Simulation summary

Q: What does r2SCAN + SOC give for Br7KSr3 (Cmcm, #63)?
A: The valence spin splitting is 0.00 meV, the valence spin splitting coefficient α is 0.00 eV Å, the conduction spin splitting is 0.00 meV and the conduction spin splitting coefficient α is 0.00 eV Å.

Task: estimate the r2SCAN result for layered lithium cobaltate (under uniaxial strain of +2.4% in the [1-100] direction) (remark: without LO-TO splitting).
Answer: highest zone-center phonon 602 cm-1
Experimentally, unstrained LiCoO2 (R-3m) has a highest zone-centre phonon of 594 cm⁻¹ (powder, Raman mapping).

Task: estimate the HSE06 result for AsSe4Tl3 (Pnma, #62).
Answer: theoretical least direct gap 1.39 eV, theoretical band gap with spin-orbit coupling 1.25 eV and theoretical least direct gap with spin-orbit coupling 1.33 eV

Q: What does v2-sregTM give for L12 CrPt3 (Pm-3m) (+0.75% biaxial strain in the (110) plane)?
A: The density of states within about 0.2 eV of the Fermi level is 1.206 states/eV per atom, the mean Fermi velocity is 2.856 10⁵ m/s, the spin polarisation near the Fermi level is 51.64 % and the largest spin moment on one atom is 2.844 μB.
In experiments on unstrained CrPt3 (Pm-3m), the ordered moment is 2.88 μB (for Cr, polarized neutron diffraction).

Task: estimate the r2SCAN+rVV10 result for AlSeSn (R-3m, #166).
Answer: band centre from the Fermi level (filled shells, Se 4p) -4.92 eV

Q: What does r2SCAN give for Ag4SSe (P4mm, #99)?
A: The nearest neighbours (Ag–S) is 2.45 Å and the nearest neighbours (Ag–Se) is 2.55 Å.

Q: What does r2SCAN give for Ag2BaMg2Sr (Fmm2, #42)?
A: The lattice constant a is 6.576 Å, the lattice constant b is 6.582 Å, the lattice constant c is 16.67 Å, the density is 4.505 g/cm³ and the mean distance to the nearest neighbour is 3.084 Å.

Task: estimate the r2SCAN result for NiS4Sc6 (Cmcm, #63).
Answer: nearest neighbours (Sc–S) 2.56 Å and nearest neighbours (Ni–Sc) 2.59 Å

Task: estimate the LDA result for Br2Li5N (Immm, #71).
Answer: lowest optical phonon at the zone centre (negative if imaginary) 85.07 cm⁻¹, mean electronic relative permittivity 3.889 and long-wavelength refractive index (mean over directions) 1.972

Task: estimate the r2SCAN result for Fe6Ge5Li (R-3m, #166).
Answer: magnetic moment 0.02 μB/atom

Task: estimate the r2SCAN result for GaGe2La (P4/mmm, #123).
Answer: plasma frequency 6.48 eV, rms Fermi velocity 9.19 ×10⁵ m/s, resistivity times mean free path 11.4 ×10⁻¹⁶ Ω m², lowest plasma frequency 5.99 eV, highest plasma frequency 6.71 eV and resistivity times mean free path along best axis 10.9 ×10⁻¹⁶ Ω m²

Q: What does r2SCAN give for the (210) facet of CdGeIn2N4 (Pmn2_1, #31)?
A: The surface energy is 1.53 J/m2.

Task: estimate the r2SCAN+rVV10 result for the (110) surface of ZnBeTe2 (I-42d) (ending in Te over ZnBe).
Answer: outer atoms move out from slab middle (Te) 0.18 Å

Task: estimate the r2SCAN + SOC result for hole transport in AlBa3P3 (Cmce, #64) (remark: The undoped crystal's own electrons and holes change the coefficient by 10 μV/K or more up to 10¹⁸ per cm³ at 900 K, and the second set's often at heavier doping and lower temperature too. Those values hang on the gap, and on giving electrons and holes the same relaxation time. r2SCAN usually makes a gap too narrow. HSE06 gives these bands a gap of 1.31 eV).
Answer: Seebeck coefficient at 300 K (doping 1e+18 per cm³) 582 μV/K, Seebeck coefficient at 300 K (doping 1e+19 per cm³) 385 μV/K, Seebeck coefficient at 300 K (doping 1e+20 per cm³) 196 μV/K and Seebeck coefficient at 300 K (doping 1e+21 per cm³) 62 μV/K

Task: estimate the PET-OMat-S (machine-learned potential) result for a neutral vacant yttrium site in Ge3O2Sc4Y2 (I4/mmm, #139) (33-atom cell, μi = μi(pure element)).
Answer: formation energy 2.91 eV

Task: estimate the r2SCAN result for TaSi3C2Ge2 (P-4m2) (remark: doubtful).
Answer: density of states within about 0.2 eV of the Fermi level 0.340 states/eV per atom

Q: What does rev-vdW-DF2 give for TaNbW2C3 (R3m)?
A: The theoretical band gap is 0.00 eV.

Q: What does r2SCAN+U give for Ca2Fe7O11 (C2/m, #12)?
A: The distance to the next valence band of its spin is 0.00 eV.

Q: What does PBEsol give for digallium tritelluride (Ga2Te3) (I4_1md, #109)?
A: The lowest optical phonon at the zone centre (negative if imaginary) is 26.66 cm⁻¹.

Task: estimate the DD-RSH-CAM result for the oxygen self-interstitial in beta-tin(II) tetraborate.
Answer: transition level above valence band (+1/0) 1.04 eV, transition level below conduction band (+1/0) 4.85 eV, transition level above valence band (0/-2) 3.21 eV and transition level below conduction band (0/-2) 2.68 eV

Q: What does r2SCAN give for BC4KO8 (Cmcm, #63)?
A: The shear modulus is 9.1 GPa, the Young's modulus is 23.2 GPa, the Poisson ratio is 0.27, the density is 2.03 g/cm³, the hydrostatic bulk modulus is 14.5 GPa and the universal anisotropy index is 8.8.

Q: What does r2SCAN give for IrNiO4 (Cmmm, #65)?
A: The magnetic moment is 0.00 μB/atom.

Task: estimate the r2SCAN+rVV10 result for Li2Rb2Se4Th (C2/m, #12).
Answer: band centre from the valence band top (filled shells, Se 4p) -1.12 eV

Task: estimate the r2SCAN result for B2HfK2O6 (R-3m, #166).
Answer: electrons per atom (filled shells, K 3p) 6.0, band centre from the valence band top (filled shells, K 3p) -11.96 eV, electrons per atom (filled shells, Hf 5d) 1.7, band centre from the valence band top (filled shells, Hf 5d) -3.99 eV, electrons per atom (filled shells, B 2p) 1.0 and band centre from the valence band top (filled shells, B 2p) -4.65 eV